Simulation summary

Sr₆HfO₈ in Fm-3m, #225; r2SCAN; calculated lowest direct bandgap including spin-orbit interaction 4.11 eV
GaTeI in P2₁/c, #14; r²SCAN+rVV10; calculated lowest direct bandgap including spin-orbit interaction 1.71 eV
BaSbO(BO₃) in Pnma, #62; r2SCAN; calculated lowest direct bandgap including spin-orbit interaction 4.25 eV
BaAu2S2 in I41/amd; r²SCAN+rVV10; calculated lowest direct bandgap including spin-orbit interaction 1.72 eV [observed: band gap = 2.49 eV]
1:2 ordered perovskite barium calcium tantalate; r2SCAN; calculated lowest direct bandgap including spin-orbit interaction 3.92 eV
marrite (AgPbAsS₃); r2SCAN; calculated lowest direct bandgap including spin-orbit interaction 1.38 eV
CsIn4I5 in C2/m; r²SCAN+rVV10; calculated lowest direct bandgap including spin-orbit interaction 1.86 eV
Na2HgSnTe4 in C2; r²SCAN+rVV10; calculated lowest direct bandgap including spin-orbit interaction 1.11 eV
Ba8As5I in I-4; r²SCAN+rVV10; calculated lowest direct bandgap including spin-orbit interaction 1.29 eV
TlAgZrSeS₂ in P2₁/m, #11; r2SCAN; calculated lowest direct bandgap including spin-orbit interaction 0.88 eV
SrWON₂ in P1, #1; r2SCAN; calculated lowest direct bandgap including spin-orbit interaction 0.85 eV
Na₂Pb₃Te₄ in C2/m, #12; r²SCAN+rVV10; calculated lowest direct bandgap including spin-orbit interaction 0.98 eV
CaPt(PO₄)₂ in P-3, #147; r2SCAN; calculated lowest direct bandgap including spin-orbit interaction 3.04 eV
KSb₂ in C2/m, #12; r²SCAN+rVV10; calculated lowest direct bandgap including spin-orbit interaction 0.78 eV
HfAuIn in F-43m; r2SCAN; calculated lowest direct bandgap including spin-orbit interaction 1.12 eV
Ca4PbPo5 in I4/mmm; r²SCAN+rVV10; calculated lowest direct bandgap including spin-orbit interaction 0.33 eV